Calculated properties

Within HSE06, LiLa2TaO6 (P21/c) is found to have a formation energy of -3.2 eV per atom.

The (010) surface plane of Sc₂Nb₃Ge₄ (Pnma, #62) (terminated by Ge over Sc) was studied in r2SCAN, where its isotropic part of the surface stress tensor (positive for tension) equals 1.8 N/m.

hcp Eu (P63/mmc) was studied in r2SCAN, where its unscreened Drude ħω_p equals 1.66 eV, its lowest unscreened intraband plasma energy over electric-field directions equals 1.25 eV, its lowest bulk plasmon energy equals 4.87 eV, its transparency window width above the plasmon energy equals 0.00 eV, its −ε′/ε″ (633 nm) equals 0.12 and its solar absorptivity of the opaque material equals 48 %.

Within r2SCAN, Y₈AsP₃S₄ (R3̄m, #166) is found to have a ρλ figure of merit along the worst transport axis of 19.0 ×10⁻¹⁶ Ω m².

MnPb₃O₈ (R3̄m, #166) was studied in r2SCAN+rVV10, where its mean atomic volume equals 13 Å3/atom.

LiInP (P-3m1) was studied in PBEsol, where its lowest optical phonon frequency at Γ (imaginary shown as negative) equals 56.12 cm^-1.

NaAgMnBr₆ (P312, #149) was studied in HSE06, where its calculated bandgap energy equals 0.6 eV.

Within r2SCAN+U+rVV10, Fe2TiO5 (Cmcm) is found to have a mean atomic volume of 11 Å3/atom. In experiments on it, the volume is 11.32 Å³/atom (diffraction).

Hole carriers in Ba₃SiS₅ (Pnma, #62) was studied in HSE06+SOC, where its maximum power factor per unit relaxation time (PF/τ) at 300 K equals 11 ×10¹⁰ W/(m K² s), its maximum power factor per unit relaxation time (PF/τ) at 600 K equals 14 ×10¹⁰ W/(m K² s) and its maximum power factor per unit relaxation time (PF/τ) at 900 K equals 15 ×10¹⁰ W/(m K² s).

Within r2SCAN, YTa6C3S6 (C2/m) is found to have a reflectivity for light of wavelength 450 nm of 31 %, a reflectivity for light of wavelength 550 nm of 32 %, a reflectivity for light of wavelength 633 nm of 33 % and a reflectivity for light of wavelength 650 nm of 34 %.

Within PBEsol, Sc3InAlN5 (I4mm) (remark: doubtful: the gap is so narrow that the bands may be inverted) is found to have an electron effective mass m* of 0.24 m_e.

VMoRh6 (P-6m2) was studied in r2SCAN, where its shortest Mo–Rh bond length equals 2.66 Å and its shortest V–Rh bond length equals 2.66 Å.

Y₂CrTiO₆ (P2₁/c, #14) was studied in r2SCAN+U, where its C46 equals -4.8 GPa.

Within r2SCAN, CuAsTeO₆ (P3̄1c, #163) is found to have a calculated E_gap with SO coupling of 0.00 eV.

Within r2SCAN, Gd₃NiSi₂ (Pnma, #62) is found to have a formation energy of -0.8 eV per atom.

Cu4Sn (I4/m) (-1.6% biaxial strain in the (001) plane) was studied in r2SCAN, where its N(E) within ~0.2 eV of E_F equals 0.252 states/eV per atom, its ΔE vs. the undeformed cell equals 2.992 meV per atom and its avg. in-plane stress (+ = tension) equals -2.511 GPa.

L21 Ru₂MnSi was studied in BLYP, where its formation energy equals -0.3 eV per atom.

ZnMn₃F₈ (C222, #21) was studied in r2SCAN+U (remark: without LO-TO splitting), where its maximum zone-center phonon frequency (no LO-TO splitting) equals 461 cm^-1.

LaPtGa₆ (P4/mmm, #123) was studied in r2SCAN, where its bulk modulus equals 94 GPa.

TmH₂Br (R3̄m, #166) was studied in r2SCAN+rVV10, where its formation energy equals -1.3 eV per atom.

Within rVV10, a 2D sheet of ZrTiSe₄ (C2/m, #12) (1 layer) is found to have an energy of cleavage of 0.4 J/m^2.

PbS (P6₃/m, #176) was studied in r2SCAN+rVV10, where its 6s-projected electron count per Pb site in the occupied bands equals 1.9, its occupied Pb 6s band centre relative to the VBM equals -6.96 eV, its 6p-projected electron count per Pb site in the occupied bands equals 1.6, its 3p-projected electron count per S site in the occupied bands equals 4.7 and its occupied S 3p band centre relative to the VBM equals -2.03 eV.

Within r2SCAN+rVV10, CsNaSiS₃ (P1̄, #2) is found to have an average QTAIM atomic volume of Cs of 38.1 Å3, an average QTAIM atomic volume of Na of 10.0 Å3, an average QTAIM atomic volume of Si of 5.9 Å3 and an average QTAIM atomic volume of S of 36.6 Å3.

Within r2SCAN, Sc3Rh5 (Cmmm) is found to have a C44 of 87.5 GPa, a C55 of 68.1 GPa and a C66 of 84.3 GPa.